First-principles data

## Rh<sub>6</sub>SrSiAs<sub>3</sub> (#187)
r2SCAN results
resistivity × MFP, worst axis: 19.5 ×10⁻¹⁶ Ω m²

## PtRhFe<sub>6</sub> (#123)
r2SCAN results
spectral reflectance R(λ) at 450 nm: 52 %
spectral reflectance R(λ) at 550 nm: 57 %
spectral reflectance R(λ) at 633 nm: 60 %
spectral reflectance R(λ) at 650 nm: 60 %

## WSrON<sub>2</sub> (#29)
r2SCAN results
vibrational free energy at 50 K: 66 meV per atom
vibrational free energy at 100 K: 64 meV per atom
vibrational free energy at 200 K: 53 meV per atom
vibrational free energy at 298 K: 34 meV per atom
vibrational free energy at 600 K: -59 meV per atom
vibrational free energy at 1000 K: -238 meV per atom

## Fe5Pt (P4/mmm)
r2SCAN results
unscreened Drude plasma energy: 5.81 eV
minimum unscreened ħω_p over polarizations: 5.70 eV
plasmonic FOM (−Re ε/Im ε) at 633 nm: 0.24
α<sub>s</sub> (opaque sample): 36 %
VLT (10 nm film): 23 %
average interband ε₂ between 800 and 2500 nm: 32

## C26H34Cl4NOPPd (P1)
r2SCAN+rVV10 results
E_above_hull: 159 meV per atom
atomization energy per atom: 4.57 eV/atom
volumetric mass density: 1.59 g/cm3

## Zn<sub>4</sub>Pt<sub>2</sub>Sc (#136)
r2SCAN results
DOS(E<sub>F</sub>): 0.38 per eV per atom

## VLa<sub>2</sub>LiO<sub>6</sub> (#2), n-type conduction
HSE06+SOC results
remark: The electrons are so heavy that they may hop rather than move in bands, which the calculation assumes
Seebeck coefficient S at T = 300 K and doping concentration 1e+18 cm⁻³: -776 uV/K
Seebeck coefficient S at T = 300 K and doping concentration 1e+19 cm⁻³: -578 uV/K
Seebeck coefficient S at T = 300 K and doping concentration 1e+20 cm⁻³: -379 uV/K
Seebeck coefficient S at T = 300 K and doping concentration 1e+21 cm⁻³: -180 uV/K

## C<sub>2</sub>H<sub>10</sub>Li<sub>2</sub>N<sub>2</sub>O<sub>8</sub>S<sub>2</sub> (#15)
HSE06 results
theoretical E<sub>g</sub> (direct): 7.88 eV
theoretical electronic band gap E<sub>g</sub> with SOC included: 7.81 eV

## Ag<sub>2</sub>CoMg<sub>8</sub> (#71)
r2SCAN results
average QTAIM charge of Mg: 1.35 e
average QTAIM charge of Co: -4.15 e
average QTAIM charge of Ag: -3.33 e

## 2H-WSe<sub>2</sub>, biaxial ε<sub>∥</sub> = +1.5%, (0001) plane
rVV10 results
remark: without LO-TO splitting
top zone-centre optical mode: 284 1/cm
observed: unstrained WSe2 (P63/mmc): highest zone-centre phonon 310 cm⁻¹ (resonant Raman scattering)

## NaSb3O4Br2 (Amm2)
r2SCAN results
b-axis hole effective mass: 0.76 m_0
hole effective mass along the a axis: 1.4 m_0
c-axis hole effective mass: 2.1 m_0

## ordered Cs<sub>0.625</sub>K<sub>0.375</sub>Cl (#166)
r2SCAN+rVV10 shifted to the HSE06 gap results
direct absorption edge (α = 1 μm⁻¹): 6.31 eV
theoretical energy difference ΔE (absorption onset minus band gap): 0.16 eV
direct absorption edge (α = 10 μm⁻¹): 6.87 eV
coefficient of direct absorption for 589 nm light: 0.00 per μm
ideal solar cell efficiency η (thickness L = 0.5 μm, direct absorption): 0.0 %

## Pd<sub>2</sub>LaGeSb (#129)
r2SCAN results
volumetric mass density: 8.60 g/cm3
decomposition energy (negative if stable): -28 meV per atom
atomization energy per atom: 4.67 eV/atom
D(E<sub>F</sub>): 0.38 per eV per atom

## VNb<sub>6</sub>Rb<sub>2</sub>Cl<sub>18</sub> (#148), (01-12)-oriented surface, Rb termination above Cl, from the bulk band edges
HSE06 results
surface ionization energy: 4.6 eV

## HfNbSi (I4/mmm)
r2SCAN results
average interband ε₂ between 800 and 2500 nm: 33

## ZnBa<sub>3</sub>Se<sub>4</sub> (#167)
HSE06 results
theoretical E<sub>gap</sub>: 2.7 eV

## Al<sub>3</sub>Cu<sub>2</sub>Co (#123)
r2SCAN results
magnetic moment at the Co site: 0.90 μ_B

## BiIn<sub>2</sub> (#139)
r2SCAN+rVV10 results
unscreened Drude plasma energy: 8.71 eV
minimum unscreened ħω_p over polarizations: 8.30 eV
first (lowest) plasmon energy: 11.39 eV
plasmonic FOM (−Re ε/Im ε) at 633 nm: 1.1
α<sub>s</sub> (opaque sample): 18 %
VLT (10 nm film): 15 %

## Ba5Te3SSe (Cm)
r2SCAN results
remark: without LO-TO splitting
top zone-centre optical mode: 167 1/cm

## Ir<sub>9</sub>HfSc<sub>2</sub> (#123), neutral Hf-on-Ir antisite (HfIr) (site 2 of 4), relative to the pure elements, supercell of 24 atoms
PBEsol results
formation energy: -0.7 eV

## ReYbO<sub>3</sub> (#62)
r2SCAN results
average rhenium spin moment with its induced spin polarisation included: 2.5 μ_B

## Ti<sub>4</sub>Pb<sub>2</sub>O<sub>9</sub>F<sub>2</sub> (#12), at T = 300 K
r2SCAN results
κ<sub>L</sub>: 2.0 W/m·K
lattice thermal conductivity κ<sub>pure</sub> of isotopically pure material: 2.0 W/m·K
polycrystalline lattice thermal conductivity (100 nm grain size): 1.9 W/m·K
lattice thermal diffusivity α<sub>L</sub>: 0.77 mm²/s
ρc_v: 2.64 MJ/(m³ K)
heat-capacity-weighted anharmonic linewidth-to-frequency ratio in percent: 5.4

## film of Bi<sub>2</sub>O<sub>2</sub>Se(103) on GaSb(110)
r2SCAN+rVV10 results
interfacial work of separation: 0.669 J/m2
shortest film–substrate distance: 1.88 Å

## Ca3IrN3 (Cmcm)
HSE06 results
theoretical E<sub>gap</sub>: 0.4 eV

## UCu<sub>2</sub>Sr<sub>2</sub>S<sub>5</sub> (#12), at T = 300 K
r2SCAN results
50% quantile of the κ<sub>L</sub>-weighted phonon frequency distribution: 37 1/cm
90% quantile of the κ<sub>L</sub>-weighted phonon frequency distribution: 101 1/cm

## Y3GaC (Pm-3m)
r2SCAN results
electric field gradient V<sub>zz</sub> at Y: -23.8 ×10²¹ V/m²
EFG asymmetry (Y): 0.00
electric field gradient V<sub>zz</sub> at Ga: 0.00 ×10²¹ V/m²
electric field gradient V<sub>zz</sub> at C: 0.00 ×10²¹ V/m²

## PbSnSr<sub>8</sub>O<sub>12</sub> (#148), ε_[11-20] = +2%, uniaxial
PET-MAD-S 1.6+D3(BJ) (machine-learned potential) results
energy difference ΔE with respect to the unstrained lattice: 2.013 meV per atom
uniaxial stress (tension positive): 2.063 GPa

## Co<sub>2</sub>Fe<sub>8</sub>Si (#12)
r2SCAN results
magnetic moment at the Co site: 2.00 μ_B
magnetic moment at the Si site: -0.13 μ_B

## Ag3PdF6 (P21/c)
r2SCAN results
enthalpy of formation: -1.3 eV/atom

## TlAc3O3 (C2/m)
r2SCAN+rVV10 results
Tl 6s electron count per atom (filled states): 1.3
normalized first moment of the occupied Tl 6s projected density of states about E<sub>F</sub>: -6.15 eV
Tl 6p electron count per atom (filled states): 2.1
normalized first moment of the occupied Tl 6p projected density of states about E<sub>F</sub>: -0.66 eV
Ac 6d electron count per atom (filled states): 1.3
normalized first moment of the occupied Ac 6d projected density of states about E<sub>F</sub>: -3.79 eV

## LaGa0.25Sc0.75O3/BiScO3 on LaGa0.25Sc0.75O3(001)
a dielectric-dependent hybrid+SOC results
E<sub>v</sub>(LaGa<sub>0.25</sub>Sc<sub>0.75</sub>O<sub>3</sub>) - E<sub>v</sub>(BiScO<sub>3</sub>): -0.935 eV
theoretical bandgap of LaGa<sub>0.25</sub>Sc<sub>0.75</sub>O<sub>3</sub>: 6.390 eV
theoretical bandgap of BiScO<sub>3</sub>: 3.501 eV

## VScAs (#62)
r2SCAN results
bulk modulus B<sub>0</sub>: 116 GPa